3R-MoSe₂ [R3m, No. 160]; HSE06; calculated smallest direct gap 1.903 eV [expt.: MoSe2 (P63/mmc): smallest direct gap = 1.47 eV (single crystal, optical absorption)]
monoclinic SrZnAs [C2/m, No. 12]; DD-PBE0; calculated smallest direct gap 1.243 eV
monoclinic Pb₂BiTaO₆ [C2/m, No. 12], -3% biaxial strain parallel to (100); LDA; calculated smallest direct gap 1.976 eV
monoclinic InAlB₂N₄ [Pm, No. 6]; revPBE0; calculated smallest direct gap 4.249 eV
InGa2Al3Sb6 [P3m1], -1% biaxial strain in the (11-20) plane; HSE06; calculated smallest direct gap 0.752 eV; energy relative to the unstrained cell 2.148 meV/atom; mean in-plane stress, positive in tension -1.154 GPa
tetragonal MgC₂ [P4₂/mnm, No. 136], (100)-oriented surface, d_slab = 15.7 Å; HISS; calculated smallest direct gap 4.391 eV
cubic Mg₂TiSe₄ [Fd-3m, No. 227], at 1.5 gigapascals; HSE12; calculated smallest direct gap 2.656 eV
orthorhombic MgGe₂ZnO₄ [Pmm2, No. 25]; HSE06; calculated smallest direct gap 0.831 eV